| Compound | Symmetry | Theory | Linear pressure coefficient of E$_{g}$ [meV/GPa] | Computed derivative of the band gap with respect to ln V [eV] | Computed direct-gap volume deformation potential a$_{V}$ [eV] | d ln μ/d ln V of the magnetic moment μ | K [GPa] | measured |
|---|---|---|---|---|---|---|---|---|
| Bi$_{2}$CuRuO$_{6}$ | P2$_{1}$/c, monoclinic | DFT-r2SCAN | 5.0 | -0.55 | -1.51 | 0.11 | 110 | - |
| CsNiCl$_{3}$ | P6$_{3}$/mmc, hexagonal | r²SCAN+U+rVV10 | -34.7 | 0.78 | 0.68 | 0.03 | 22.4 | bulk modulus = 22 GPa (295 K, from ultrasonic elastic constants) |